Calculated properties

DFT-r2SCAN gives BaLa2FeN4 (Cmcm, #63) a largest spin moment within a sphere of 2.47 μB. DFT-r2SCAN predicts that Y3ReB7 (Cmcm, #63) has a volume of 11.9 Å³/atom. In experiments on Y3ReB7 (Cmcm), the volume is 11.86 Å³/atom (diffraction). DFT-r2SCAN gives Zr6NS8O33F9 (P1) a calculated band gap of 1.46 eV. r2SCAN+rVV10 gives In0.38Sn0.36Zn0.26Ox glass (remark: a learned potential made the glass) a harmonic heat capacity (100 K) of 0.174 J/(g K), a harmonic heat capacity (150 K) of 0.252 J/(g K), a harmonic heat capacity (200 K) of 0.312 J/(g K), a harmonic heat capacity (250 K) of 0.356 J/(g K), a harmonic heat capacity (300 K) of 0.388 J/(g K) and a harmonic heat capacity (400 K) of 0.427 J/(g K). r2SCAN with HSE06 band edges gives a Vac(In) center in YMgInS4 (Imma, #74) (at the chemical potential limit most favorable to the defect) a formation energy with Fermi level at valence band top (charge +3) of -0.70 eV, a formation energy with Fermi level at valence band top (charge +2) of 0.69 eV, a formation energy with Fermi level at valence band top (charge +1) of 1.19 eV, a formation energy with Fermi level at valence band top (charge 0) of 2.84 eV and a formation energy with Fermi level at valence band top (charge -1) of 4.20 eV. r2SCAN+U predicts that MgV2O4 (I4_1/a, #88) has a bulk over shear modulus of 2.49, a longitudinal sound speed of 8.01 km/s, a transverse sound speed of 4.10 km/s, a mean sound speed of 4.59 km/s, a Debye temperature of 620 K and a minimum lattice thermal conductivity of 1.9 W/(m K). r2SCAN+U gives KFeMo2O8 (P-3m1, #164) a hole mass (in the ab plane) of 3.9 m_e. DFT-r2SCAN predicts that IrNi2Ag (R-3m, #166) has a volume of 13.2 Å³/atom. DFT-r2SCAN predicts that Zr5VC3 (C2/m, #12) has a net magnetic moment of 0.00 μB/atom. r2SCAN with HSE06's shift gives amorphous Ge16Se64Te20 (remark: a learned potential made the glass; this method failed a lab check: Tauc gap, between like materials) a calculated Tauc gap of 1.230 eV. r2SCAN+U predicts that NaVO(AsO4) (P2_1/c, #14) has a calculated least direct gap slope with log volume of 3.17 eV, a log moment slope with log volume of 0.28 and a hydrostatic bulk modulus of 83.9 GPa. DFT (LDA) gives the (100) surface of ZrSbSe (Immm) (5.6 Å film) a calculated band gap of 0.00 eV. MACE-MPA-0 (machine-learned potential) gives a Sn(In) center (next to 2 As and 2 P) in ordered In0.6Ga0.4P0.8As0.2 (I-4m2, #119) (1-in-9 replacement) a substitution energy of 0.63 eV. r2SCAN + SOC gives Cu2C3N3H3I2 (Cmc2_1, #36) (remark: The undoped crystal's own electrons and holes change the coefficient by 10 μV/K or more up to 10¹⁹ per cm³ at 900 K, and the second set's often at heavier doping and lower temperature too. Those values hang on the gap, and on giving electrons and holes the same relaxation time. r2SCAN usually makes a gap too narrow. HSE06 gives these bands a gap of 2.00 eV) a undoped conductivity over relaxation time (600 K) of 0.00045 ×10¹⁸ per Ω m s and a undoped conductivity over relaxation time (900 K) of 0.019 ×10¹⁸ per Ω m s. DFT-HSE06 gives Nb3WC2N2 (Pmm2, #25) (remark: doubtful: it includes the strain energy of another functional's geometry) a formation energy of -0.62 eV/atom. DFT-r2SCAN predicts that MnCoIr2 (P4/mmm, #123) has a formation energy of -0.15 eV/atom. DFT-r2SCAN predicts that ilmenite-type ZnGeO3 has an energy above hull of 16 meV/atom, a cohesive energy of 4.53 eV/atom and a density of 6.26 g/cm³. DFT-r2SCAN predicts that Ba2Ag5Al5 (Pmmm, #47) has a plasma frequency of 4.39 eV, a rms Fermi velocity of 6.23 ×10⁵ m/s, a resistivity times mean free path of 17.2 ×10⁻¹⁶ Ω m², a lowest plasma frequency of 3.41 eV, a highest plasma frequency of 4.85 eV and a resistivity times mean free path along best axis of 14.2 ×10⁻¹⁶ Ω m². DFT-r2SCAN gives a (001)-oriented Ag3SbF12 surface (P-1, #2) (terminated by F over 2 F) a work function of 8.37 eV. r2SCAN+rVV10 gives AgAuF4 (Immm) an electron mass within layers of 2.6 m_e, an electron density of states mass of 7.1 m_e, an effective density of conduction states at 300 K of 4.7e+20 per cm³, a distance to the next conduction band of 1.75 eV, a hole mass of 6.5 m_e and a hole mass within layers of 4.4 m_e. r2SCAN+U predicts that NaCaMn3Si5O14(OH) (P-1, #2) has a mean Bader charge (Na) of 0.89 e, a mean Bader charge (Ca) of 1.64 e, a mean Bader charge (Mn) of 1.58 e, a mean Bader charge (H) of 0.65 e, a mean Bader charge (Si) of 3.32 e and a mean Bader charge (O) of -1.63 e. DFT-r2SCAN gives VMnRuZn (F-43m) an interband ε2 (3 eV) of 28 and an interband ε2 (5 eV) of 7.7. DFT-r2SCAN gives Ta2Ni on InP(001) an interface energy of 0.03 J/m². DFT-HSE06 gives interstitial Fe in diamond cubic Si (Fd-3m) (remark: shallow levels aren't counted) a highest stable charge of 1 e and a lowest stable charge of 0 e.